First-principles data

compound, symmetry, case, experimental value, method, remark, theoretical band-gap energy [eV]
Hg3SSeTe, No. 44, -, -, DFT-PBEsol, -, 0.0
HgO2Sr, No. 166, +0.75% biaxial strain in the (0001) plane, -, DFT-PBEsol, -, 2.4
Ruddlesden-Popper dibarium stannate, No. 139, -, -, HSE06@PBE, -, 4.4
TlScS2, P63/mmc, -, band gap = 1.51 eV (optical), DFT-HSE06, -, 1.1
K2MgNi3O8, No. 12, -, -, DFT-HSE06, -, 2.7
O6Pb3W, No. 1, -, -, DFT-r2SCAN, -, 2.8
L10 PdZn, -, -, -, DFT-r2SCAN, -, 0.0
Br6CdK2Mg, No. 31, -, -, DFT-r2SCAN, -, 3.8
Pb2SeSnTe2, No. 44, -, -, mBJ, -, 0.6
ZB gallium monoarsenide, -, -, "band gap = 1.42 eV (cubic, direct)", HSE03, -, 1.2
CaGe3Te4, Pm-3m, -, -, DFT-HSE06, -, 0.8
NaPb2S4Sb, No. 42, -, -, DFT-HSE06, -, 1.1
zinc-blende ZnSe, No. 216, -1% uniaxial strain along [001], unstrained ZnSe (F-43m): band gap = 2.58 eV (298 K), DFT-PBE, -, 1.1
geikielite (magnesium titanium trioxide), -, -, band gap = 3.7 eV (298 K), B3LYP, -, 5.5
Sc4SeTe2S3, -, sheet, -, DFT-PBE, doubtful: the gap is so narrow that the bands may be crossed or inverted, 0.1
rock-salt calcium monotelluride, No. 225, at 8 GPa, CaTe (Fm-3m) at ambient pressure: optical gap = 4.1 eV, DFT-HSE06, -, 1.7
Lu4P2S3, No. 8, -, -, DFT-HSE06, -, 0.9
AsB2Sb, No. 115, -1.5% biaxial strain in the (001) plane, -, DFT (LDA), -, 0.6
BNb3PSn, No. 160, -, -, DFT-r2SCAN, -, 0.0
Li6MgO4, No. 166, -, -, DFT-r2SCAN, -, 6.0
Ag2F6LuRb, No. 146, -, -, PBE0, -, 4.8
Au3In3P4, No. 160, -, -, DFT-HSE06, -, 0.8
AlCr3Se8Zn2, No. 166, -, -, DFT-r2SCAN, -, 1.3
SnAs2O7, C2/c, -, -, DFT-HSE06, -, 4.7
BaN2Zr, No. 129, -, "band gap = 1.97 eV (polycrystal, optical absorption edge)", DD-r2SCANH with spin-orbit coupling, -, 2.3
ordered CdSe0.5Te0.5, No. 115, -, -, B3LYP, -, 1.6
InTa3, No. 123, -, -, DFT-PBEsol, -, 0.0
NaBa3NbO6, R-3c, -, -, r2SCANh, -, 4.5
thallium calcium bromide (TlCaBr3), No. 63, -, -, DFT-HSE06, -, 4.6
Pt2V, -, "(001)-oriented slab, about 13 Å thick", -, DFT-PBE, -, 0.0
dihydrogen monoxide (H2O), No. 36, -, "H2O (ice, P63/mmc): optical gap = 7.4 eV (ultraviolet absorption edge)", DFT-HSE06, -, 7.3
C2FeTb, No. 38, -, -, DFT-r2SCAN, 4f levels left out, 0.0